Values from experiment

compound, source, unit cell volume [Å³]
"K2Na2Sm4Nb2O13 (C2/c, Z = 4, 294 K, diffraction)", measured, 1377
"FeF2 (P42/mnm, 6 atoms per cell, experiment column)", measured, 72.95
"Na4Al3Si3ClO12 (P-43n, Z = 2, 301 K, diffraction)", measured, 701.9
"Sr2MgReO6 (I4/mmm, Z = 2, diffraction)", measured, 246